HSE06+BSE gives SrAl2Si2O8 [P-3] (on the lattice of BaAl2Si2O8) an electron–hole binding energy of the lowest direct excitonic state of 1.006 eV, a lowest bright exciton energy of 5.533 eV and a real part of the complex refractive index at 589 nm with excitonic effects of 1.651. In the lab, unstrained SrAl2Si2O8 (C2/c) shows a refractive index of 1.5871 (at 589 nm, greatest principal value, immersion). EAM (force field) predicts that TaPd6Al [P4/mmm] has a mean atomic volume of 15.5 Å^3/atom.